Calculated properties

## P2Sb12Se14Te7 (space group #1), close dopant pair
HSEsol+SOC results
theoretical largest E_g near the Fermi energy: 0.274 eV
theoretical E_LUMO − E_HOMO: 0.274 eV

## AgAlMg2Te4 (space group #121), Zn-for-Al substitution, substituted fraction x = 1/5
r²SCAN+rVV10 results
theoretical largest E_g near the Fermi energy: 2.260 eV
theoretical E_LUMO − E_HOMO: 0.000 eV

## PbSSeSn (space group #11)
B3PW91 results
theoretical largest E_g near the Fermi energy: 1.287 eV
theoretical E_LUMO − E_HOMO: 1.287 eV

## GeO4Si (space group #82), Ga-for-Ge substitution, substituted fraction x = 1/5
DD-RSH-CAM results
remark: doubtful: the k-mesh, or the interpolation on it, may be too coarse
theoretical largest E_g near the Fermi energy: 6.373 eV
theoretical E_LUMO − E_HOMO: 0.000 eV

## CaTi2O4-type Al2MgO4, C-for-O substitution (next to 3 Al), substituted fraction x = 1/24
PBE0 results
theoretical largest E_g near the Fermi energy: 3.193 eV
theoretical E_LUMO − E_HOMO: 3.193 eV
total spin magnetic moment of the cell: 2 μ_B
largest on-site spin moment: 0.768 μ_B

## N4SiSnZn2 (space group #31), Bi-for-Si substitution, substituted fraction x = 1/4
DSH results
theoretical largest E_g near the Fermi energy: 0.965 eV
theoretical E_LUMO − E_HOMO: 0.632 eV
total spin magnetic moment of the cell: 1 μ_B
largest on-site spin moment: 0.212 μ_B

## BeCdHg6Se8 (space group #111), neutral vacancy on the Se sublattice (next to 1 Cd and 3 Hg), 32 atoms per supercell
HSE results
theoretical largest E_g near the Fermi energy: 1.106 eV
theoretical E_LUMO − E_HOMO: 1.106 eV

## InS2Sc (space group #194), Te-for-S substitution, substituted fraction x = 1/16
CAM-B3LYP+SOC results
remark: doubtful: the cells may differ in a second way, such as a distortion that only some of them made, so their differences needn't come from the stated change
theoretical largest E_g near the Fermi energy: 3.784 eV
theoretical E_LUMO − E_HOMO: 3.784 eV

## IrO6Sc3 (space group #148)
HSE results
theoretical largest E_g near the Fermi energy: 3.879 eV
theoretical E_LUMO − E_HOMO: 3.879 eV

## CdMgO3Zn (space group #10)
HSE results
theoretical largest E_g near the Fermi energy: 2.087 eV
theoretical E_LUMO − E_HOMO: 2.087 eV

## clinopyroxene MgGeO3 (space group C2/c), Cd substituting for Mg (site 1 of 2), 1 in 8
B1WC results
theoretical largest E_g near the Fermi energy: 4.087 eV
theoretical E_LUMO − E_HOMO: 4.087 eV
observed: undoped MgGeO3 (Pbca): optical gap = 5.68 eV (polycrystal, 295 K, diffuse reflectance)

## BrCl3Zn2 (space group #25)
HSE06+D3(BJ) results
theoretical largest E_g near the Fermi energy: 4.404 eV
theoretical E_LUMO − E_HOMO: 4.404 eV

## As2GeMg (space group #122), Ga-for-Mg substitution, substituted fraction x = 1/8
r²SCAN results
theoretical largest E_g near the Fermi energy: 0.698 eV
theoretical E_LUMO − E_HOMO: 0.000 eV

## Ag2CdS2Se2Si (space group #5), As-for-Se substitution, substituted fraction x = 1/8
r²SCAN results
theoretical largest E_g near the Fermi energy: 0.780 eV
theoretical E_LUMO − E_HOMO: 0.000 eV

## Ga2SSe2 (space group #44), neutral vacancy on the Se sublattice, 45 atoms per supercell
HSE results
theoretical largest E_g near the Fermi energy: 2.404 eV
theoretical E_LUMO − E_HOMO: 2.404 eV

## cubic Sc2O3 (space group Ia-3), Sn substituting for Sc (site 2 of 2), 1 in 16
GGA-PBEsol results
theoretical largest E_g near the Fermi energy: 2.980 eV
theoretical E_LUMO − E_HOMO: 0.160 eV
observed: undoped Sc2O3 (Ia-3): band gap = 6.0 eV (approximate)